Calculated properties

LDA gives tetragonal Mg2SnSiAs4 (space group I-42m) (remark: doubtful: it includes the strain energy of another functional's geometry) an E_f of -0.25 eV atom⁻¹.
r2SCAN gives triclinic barium niobium oxide Ba6Nb2O11 (space group P1) an electron Fröhlich coupling constant of 5.61 and an average longitudinal optical (LO) phonon energy of 55 meV.
r2SCAN predicts that trigonal YBiO2S (space group P3m1) has a 2p-projected electron count per O site in the occupied bands of 5.0, a DOS-weighted average of E − E_VBM over occupied O 2p states of -2.98 eV, a 3p-projected electron count per S site in the occupied bands of 4.8 and a DOS-weighted average of E − E_VBM over occupied S 3p states of -1.64 eV.
When MnTe2 (Pa-3) is measured, the volume is 27.89 Å³/atom (diffraction). HSE06 gives pyrite-type MnTe2 (space group Pa-3) a volume of 28.4 Å^3/atom.